Simulation summary

Al4B6O15 [R3, #146], electrons / HSE06 + SOC / Seebeck coefficient at 900 K (doping 1e+18 per cm³) -571 μV/K / Seebeck coefficient at 900 K (doping 1e+19 per cm³) -374 μV/K / Seebeck coefficient at 900 K (doping 1e+20 per cm³) -186 μV/K / Seebeck coefficient at 900 K (doping 1e+21 per cm³) -44 μV/K
Zr4Co [I4/m, #87] / DFT (r2SCAN) / mean field temperature 371 K / Curie Weiss temperature 371 K / magnon bandwidth 187 meV
Mg4GeSe5 [I4/m, #87], +1.5% biaxial strain parallel to (001) / MACE-MPA-0 (machine-learned potential) / energy relative to the unstrained cell 3.882 meV/atom / mean in-plane stress, positive in tension 1.862 GPa
rhombohedral Ba2NF(0001) on hexagonal MoTe2(0001) / r2SCAN+rVV10 / work of separation 0.40 J/m² / shortest distance across 3.02 Å
La3TaO7 [P-1, #2], temp. 600 K / DFT (r2SCAN) / lattice thermal conductivity (a) 2.1 W/(m K) / lattice thermal conductivity (b) 1.9 W/(m K) / lattice thermal conductivity (c) 2.7 W/(m K)
rhombohedral gadolinium oxide fluoride / r2SCAN shifted to the HSE06 gap / onset of direct absorption at 1 per μm 6.39 eV / theoretical onset above band gap 0.01 eV / onset of direct absorption at 10 per μm 6.70 eV / direct absorption at 589 nm 0.00 per μm / efficiency of an ideal solar cell 0.5 μm thick by direct absorption 0.0 %
TiW2Ru5B2 [P4/mbm, #127] / DFT (r2SCAN) / field gradient Vzz (Ti) -2.73 ×10²¹ V/m² / field gradient's asymmetry (Ti) 0.00 / quadrupole coupling size (Ti) 16.3 MHz / highest NQR line (Ti) 3.50 MHz / field gradient Vzz (W) -22.4 ×10²¹ V/m² / field gradient's asymmetry (W) 0.46
Co8RuSe8 [Fm-3m, #225] / DFT (r2SCAN) / quadrupole coupling size (Ru) 11.7 MHz / highest NQR line (Ru) 3.51 MHz
LiCeGe2 [Pnma] / DFT (r2SCAN) / volume 21.0 Å³/atom; vs lab value: volume = 20.87 Å³/atom (200 K, diffraction)
Tl2B2Se7 [C2/c, #15], temp. 600 K / r2SCAN+rVV10 / cubic forces at classical thermal displacements percent of harmonic 25 / four phonon percent of heat carrying phonons scattering 23 / tunnelling percent of conductivity 43
Ca5Si2N6 [C2/m], Si vacancy, site 4i at 0.33 0 0.43 / r2SCAN with HSE06 band edges / zero phonon line (electron capture at charge -3) 1.88 eV / relaxation energy (electron capture at charge -3) 0.56 eV / mean phonon energy (electron capture at charge -3) 53 meV / lower bound on the Huang Rhys factor (electron capture at charge -3) 10.6 / classical barrier to nonradiative capture (electron capture at charge -3) 0.79 eV / emission peak if radiative (electron capture at charge -3) 1.33 eV
TaF4 [I4/mmm], -1% biaxial strain in the (001) plane / r2SCAN+D3(BJ) / lowest optical phonon at the zone centre (negative if imaginary) 98.88 cm⁻¹
LiMn2I6 [P-31m, #162] / hybrid DFT (HSE06) / theoretical gap of one spin 3.78 eV
Hf2In5 [P4/mbm, #127] / DFT (r2SCAN) / resistivity rise at 300 K 0.35 % per K / resistivity at 77 K 5.8 μΩ cm / resistivity of 8nm wire along best of three axes at 300 K 22 μΩ cm / current weighted mean free path at 300 K 7.4 nm / Drude lifetime at 300 K 14 fs / electronic thermal conductivity by Wiedemann Franz at 300 K 24 W/(m K)
D0a Cu3Al(001) on orthorhombic AlGaN2(010) [wurtzite (10-10)] / r2SCAN+rVV10 / shortest distance across 1.90 Å / interface dipole 0.156 eV
a-Sn0.8Zr0.2O2/4H-SiC interface / r2SCAN with hybrid band edges (remark: a learned potential made the glass; this method failed a lab check: barrier for electrons) / electron barrier -1.672 eV
SrMgCo2F8 [P2/m] / r2SCAN+U / electrons per atom (filled shells, Co 3d) 7.1 / band centre from the valence band top (filled shells, Co 3d) -2.16 eV / electrons per atom (filled shells, F 2p) 5.8 / band centre from the valence band top (filled shells, F 2p) -3.58 eV
ordered Rb0.5K0.5AuSe [P-3m1, #164] / optPBE-vdW / lowest optical phonon at the zone centre (negative if imaginary) 32.94 cm⁻¹
Cs3CeSc2Te6 [C2/m, #12] / r2SCAN+rVV10 / largest spin moment within a sphere 1.04 μB
amorphous In84Sn16 oxide / r2SCAN with HSE06's shift (remark: a learned potential made the glass) / refractive index at 633 nm 2.161
Na2CoTe2F [P-3m1, #164] / DFT (r2SCAN) / absorption of a small sphere in water (400 to 700 nm) 18 μm²/μm³ / absorption of a small sphere in water (700 to 1350 nm) 3.9 μm²/μm³
RbF·H2O [Pnma, #62], electrons / HSE06 + SOC / Seebeck coefficient at 300 K (doping 1e+18 per cm³) -405 μV/K / Seebeck coefficient at 300 K (doping 1e+19 per cm³) -214 μV/K / Seebeck coefficient at 300 K (doping 1e+20 per cm³) -69 μV/K
Sc3S4 [C2/m, #12] / DFT (r2SCAN) / elastic constant (C11) 115 GPa / elastic constant (C12) 44.3 GPa / elastic constant (C13) 58.2 GPa / elastic constant (C22) 148 GPa / elastic constant (C23) 45.6 GPa / elastic constant (C33) 135 GPa
CsCuPaTe3 [Cmcm, #63] / r2SCAN+rVV10 shifted to the HSE06 gap / refractive index at 589 nm (along a) 2.78 / refractive index at 589 nm (along b) 2.54 / refractive index at 589 nm (along c) 2.88
ilmenite-type CaSnO3(0001)/trigonal SnS2(0001) / r2SCAN+rVV10 with HSE06 band edges / valence offset (film less substrate) 0.931 eV / conduction offset (film less substrate) 3.45 eV
HSbS2 [C2/m, #12] / HSE06+D3 / theoretical band gap 1.99 eV
Cu3VTe3Se [R3m] / DFT (r2SCAN) (remark: signs depend on the cell's orientation) / electrons' part of the Pockels coefficient (r33) -0.23 pm/V / electrons' part of the Pockels coefficient (r22) -1.21 pm/V / electrons' part of the Pockels coefficient (r13) -0.26 pm/V / electrons' part of the Pockels coefficient (r51) -0.27 pm/V
SnHgS2 (11-20) surface [R-3m, #166], t_film = 5.4 Å / PET-OMAD-S (machine-learned potential) / surface energy 0.47 J/m2
ordered ZnTe0.25Se0.75 [P-43m, #215], fluorine substitutional on selenium / r2SCAN+rVV10 with HSE06 band edges / zero phonon line (electron capture at charge 0) 1.08 eV / relaxation energy (electron capture at charge 0) 0.91 eV / mean phonon energy (electron capture at charge 0) 17 meV / lower bound on the Huang Rhys factor (electron capture at charge 0) 53.0 / classical barrier to nonradiative capture (electron capture at charge 0) 0.01 eV
dibasic sodium phosphate [P21, #4] / DFT (r2SCAN) / volume 11.3 Å³/atom
Ba3SnS4 [Pmm2], neutral S-on-Sn antisite, 32-atom cell / SCAN0 / theoretical widest gap near the Fermi level 3.167 eV / theoretical gap between filled and empty levels 3.167 eV
Y2Co3ZnGe4 [P-4m2, #115] / DFT (r2SCAN) / resistivity times mean free path along worst axis 51.7 ×10⁻¹⁶ Ω m²